Simulation summary

monoclinic As$_2$S$_3$O$_{12}$ in P2$_1$/c / r²SCAN+rVV10 / volume 13.6 Å³ per atom; vs lab value: volume 14.04 Å³/atom (diffraction)
monoclinic Zr$_2$Ti$_2$N$_3$ in C2/m / r²SCAN / mean Bader basin volume V$_{Bader}$ of Zr 13.5 Å³ / mean Bader basin volume V$_{Bader}$ of Ti 11.5 Å³ / mean Bader basin volume V$_{Bader}$ of N 12.0 Å³
monoclinic InBrF$_2$ in C2/m / r²SCAN+rVV10 / mean Bader charge on indium atoms 1.96 e / mean Bader charge on bromine atoms -0.46 e / mean Bader charge on fluorine atoms -0.75 e
monoclinic C$_{12}$H$_{14}$N$_4$O$_2$ in P2$_1$/c / r²SCAN+rVV10 shifted to the HSE06 gap / static index of refraction (electronic only) 1.77 / ion-clamped dielectric constant 3.13 / index of refraction at 589 nm 1.82 / zero-frequency electronic birefringence Δn(0) 0.179 / birefringence Δn at 589 nm 0.220 / Abbe number 20
rhombohedral CsPrS$_2$ in R$\bar{3}$m / HSE / ion-clamped dielectric constant 4.48 / refractive index (RI) 2.12 / double refraction 0.154 / sub-gap reflectivity R 0.128 / electronic part of the polarisability (α$_{el}$) 16.1 Å³ per formula unit
YSc2Ag6 in C2/m / r²SCAN / (ρλ)_max (worst transport axis) 23.6 ×10⁻¹⁶ Ω m²
rhombohedral K$_3$Cu$_3$P$_2$ in R$\bar{3}$m / r²SCAN / rate of change of the band gap with pressure -51.2 meV/GPa / calculated dE_g/d ln V 1.51 eV / bulk modulus 29.4 GPa
orthorhombic YIrAl in Pnma / revTPSS / calculated energy gap 0.00 eV